Calculated properties

Hf4C2SbTe (No. 187)
functional: r2SCAN
interband ε2 (0.5 eV): 39
interband ε2 (0.75 eV): 43
interband ε2 (1 eV): 36
interband ε2 (1.25 eV): 24
interband ε2 (1.5 eV): 23
interband ε2 (2 eV): 14

Pd7YGe2 (No. 139)
functional: r2SCAN
states at the Fermi level per eV per atom of its element (Y 4d): 0.26
states at the Fermi level per eV per atom of its element (Pd 4d): 0.14
states at the Fermi level per eV per atom of its element (Ge 4s): 0.078
states at the Fermi level per eV per atom of its element (Ge 4p): 0.34

SnMnY2O6 (No. 146)
functional: r2SCAN + SOC
magnetic anisotropy constant: 0.016 MJ/m³
magnetic anisotropy energy: 0.013 meV per magnetic atom

KSbS2 (No. 15), uniaxial strain ε = -1.5% along [010]
functional: r2SCAN+D4
calculated band gap: 1.78 eV
lab value: unstrained KSbS2 (C2/c): band gap = 1.67 eV (polycrystal, 300 K, database entry flagged as not calculated)